DFT results

When tetragonal Ti4NiBi2 (I4/mcm, no. 140) is calculated with r2SCAN meta-GGA, the shear modulus G is 53 GPa. We ran r2SCAN meta-GGA on trigonal Sr5Nb4O15 (P-3c1, no. 165) and found that its shear modulus G is 67 GPa and its E is 171 GPa. We ran r2SCAN meta-GGA on cubic PdCu3Al8 (Pm-3m, no. 221) and found that its shear modulus G is 56 GPa and its E is 145 GPa. We ran r²SCAN+rVV10 on tetragonal ordered MgTe0.25Se0.5S0.25 (P-4m2, no. 115) and found that its shear modulus G is 16.2 GPa, its E is 43.9 GPa, its Poisson's ratio ν is 0.35, its density is 3.22 g/cm³, its bulk modulus of elasticity is 49.2 GPa and its universal anisotropy index A^U is 1.3. We ran r2SCAN meta-GGA on tetragonal Zr3MnOs2 (P4/mmm, no. 123) and found that its shear modulus G is 76 GPa and its E is 193 GPa. We ran r2SCAN meta-GGA on trigonal AgMoSbO6 (P-31c, no. 163) and found that its shear modulus G is 23.3 GPa, its E is 63.8 GPa, its Poisson's ratio ν is 0.37, its density is 5.87 g/cm³, its bulk modulus of elasticity is 59.1 GPa and its universal anisotropy index A^U is 3.2. When Zn2Sn2AsP3 (C2) is calculated with r2SCAN meta-GGA, the shear modulus G is 41.5 GPa, the E is 104 GPa, the Poisson's ratio ν is 0.25, the density is 4.79 g/cm³, the bulk modulus of elasticity is 70.6 GPa and the universal anisotropy index A^U is 0.56. When tetragonal W2CrB2 (P4/mbm, no. 127) is calculated with r2SCAN meta-GGA, the shear modulus G is 216 GPa, the E is 531 GPa, the Poisson's ratio ν is 0.23, the density is 13.9 g/cm³, the bulk modulus of elasticity is 329 GPa and the universal anisotropy index A^U is 0.12. We ran r²SCAN+U on triclinic Ca3Mn2W2O12 (P1, no. 1) and found that its shear modulus G is 78.6 GPa, its E is 199 GPa, its Poisson's ratio ν is 0.27, its density is 5.81 g/cm³, its bulk modulus of elasticity is 139 GPa and its universal anisotropy index A^U is 0.32. We ran r2SCAN meta-GGA on orthorhombic Y2GaP (Cmcm, no. 63) and found that its shear modulus G is 50.6 GPa, its E is 125 GPa, its Poisson's ratio ν is 0.24, its density is 4.90 g/cm³, its bulk modulus of elasticity is 78.8 GPa and its universal anisotropy index A^U is 0.40. We ran r2SCAN meta-GGA on tetragonal MgAu3Al2 (P4/mmm, no. 123) and found that its shear modulus G is 24.9 GPa, its E is 69.9 GPa, its Poisson's ratio ν is 0.40, its density is 11.2 g/cm³, its bulk modulus of elasticity is 118 GPa and its universal anisotropy index A^U is 2.7. When rhombohedral RbLa2ThSb2Te2 (R-3m, no. 166) is calculated with r²SCAN+rVV10, the shear modulus G is 24 GPa and the E is 60 GPa. When tetragonal La2Ni4AgP3 (P-4m2, no. 115) is calculated with r2SCAN meta-GGA, the shear modulus G is 42.5 GPa, the E is 115 GPa, the Poisson's ratio ν is 0.36, the density is 7.39 g/cm³, the bulk modulus of elasticity is 136 GPa and the universal anisotropy index A^U is 0.06. We ran r²SCAN+U on tetragonal CrNbO4 (I41md, no. 109) and found that its shear modulus G is 107 GPa and its E is 277 GPa. In the lab, CrNbO4 (alloy, P42/mnm) shows a shear modulus of 100 GPa and a Young's modulus of 253 GPa. When hexagonal Ta2Fe3Sn (P63/mmc, no. 194) is calculated with r2SCAN meta-GGA, the shear modulus G is 74.7 GPa, the E is 195 GPa, the Poisson's ratio ν is 0.31, the density is 12 g/cm³, the bulk modulus of elasticity is 168 GPa and the universal anisotropy index A^U is 0.26. We ran r2SCAN meta-GGA on orthorhombic Zr5Co (Cmcm, no. 63) (no spin) and found that its shear modulus G is 40.7 GPa and its E is 109 GPa. We ran r2SCAN meta-GGA on orthorhombic SrHfO3 (Pnma, no. 62) and found that its shear modulus G is 97 GPa and its E is 243 GPa. When SrHfO3 (Pnma) is measured, the shear modulus is 87.9 GPa (orthorhombic perovskite, ceramic, 298 K, 91% dense, ultrasonic pulse-echo) and the Young's modulus is 219.8 GPa (polycrystal). We ran r2SCAN meta-GGA on tetragonal CoPtSi4 (P4/mmm, no. 123) and found that its shear modulus G is 59.7 GPa, its E is 161 GPa, its Poisson's ratio ν is 0.35, its density is 7.20 g/cm³, its bulk modulus of elasticity is 178 GPa and its universal anisotropy index A^U is 0.76. We ran r²SCAN+U on orthorhombic Ca3CoAl4O10 (Pca21, no. 29) and found that its shear modulus G is 57.3 GPa, its E is 145 GPa, its Poisson's ratio ν is 0.26, its density is 3.23 g/cm³, its bulk modulus of elasticity is 100 GPa and its universal anisotropy index A^U is 0.08. We ran r2SCAN meta-GGA on Zr4TaN4 (I4/m) and found that its shear modulus G is 143 GPa and its E is 359 GPa. When rhombohedral NiTe6O13 (R-3, no. 148) is calculated with r²SCAN+U, the shear modulus G is 35.0 GPa, the E is 85.3 GPa, the Poisson's ratio ν is 0.22, the density is 6.01 g/cm³, the bulk modulus of elasticity is 50.5 GPa and the universal anisotropy index A^U is 0.65. We ran r2SCAN meta-GGA on rhombohedral Ti3Nb3Pt2 (R32, no. 155) and found that its shear modulus G is 97.8 GPa, its E is 252 GPa, its Poisson's ratio ν is 0.29, its density is 10.2 g/cm³, its bulk modulus of elasticity is 197 GPa and its universal anisotropy index A^U is 0.27. When rhombohedral La3Pd4 (R-3, no. 148) is calculated with r2SCAN meta-GGA, the shear modulus G is 17 GPa and the E is 47 GPa. We ran r2SCAN meta-GGA on trigonal Zr6CO (P-31c, no. 163) and found that its shear modulus G is 57.5 GPa, its E is 151 GPa, its Poisson's ratio ν is 0.31, its density is 6.42 g/cm³, its bulk modulus of elasticity is 132 GPa and its universal anisotropy index A^U is 0.53. When rhombohedral Mg3MnCo8 (R3m, no. 160) is calculated with r2SCAN meta-GGA, the shear modulus G is 61.4 GPa, the E is 160 GPa, the Poisson's ratio ν is 0.30, the density is 6.38 g/cm³, the bulk modulus of elasticity is 135 GPa and the universal anisotropy index A^U is 0.28. When orthorhombic La4GeBiN (Cmcm, no. 63) is calculated with r²SCAN+rVV10, the shear modulus G is 26.8 GPa, the E is 70.6 GPa, the Poisson's ratio ν is 0.32, the density is 6.96 g/cm³, the bulk modulus of elasticity is 63.9 GPa and the universal anisotropy index A^U is 0.79. When Ta3GeC (Cmcm) is calculated with r2SCAN meta-GGA, the shear modulus G is 120 GPa and the E is 310 GPa. We ran r2SCAN meta-GGA on tetragonal Mn7GaN2 (P4/mmm, no. 123) and found that its shear modulus G is 79 GPa and its E is 194 GPa. We ran r2SCAN meta-GGA on TaPd5Al (P4/mmm) and found that its shear modulus G is 75.2 GPa, its E is 199 GPa, its Poisson's ratio ν is 0.32, its density is 11.3 g/cm³, its bulk modulus of elasticity is 183 GPa and its universal anisotropy index A^U is 0.23. We ran r2SCAN meta-GGA on orthorhombic VRhPt4 (Cmc21, no. 36) and found that its shear modulus G is 114 GPa, its E is 296 GPa, its Poisson's ratio ν is 0.30, its density is 17.7 g/cm³, its bulk modulus of elasticity is 249 GPa and its universal anisotropy index A^U is 0.47. When tetragonal ScNi2Si2 (P4/nmm, no. 129) is calculated with r2SCAN meta-GGA, the shear modulus G is 64.3 GPa, the E is 170 GPa, the Poisson's ratio ν is 0.32, the density is 5.34 g/cm³, the bulk modulus of elasticity is 160 GPa and the universal anisotropy index A^U is 0.52. We ran r2SCAN meta-GGA on cubic ZrPdZnIn (F-43m, no. 216) and found that its shear modulus G is 36.0 GPa, its E is 98.7 GPa, its Poisson's ratio ν is 0.37, its density is 8.83 g/cm³, its bulk modulus of elasticity is 129 GPa and its universal anisotropy index A^U is 3.5.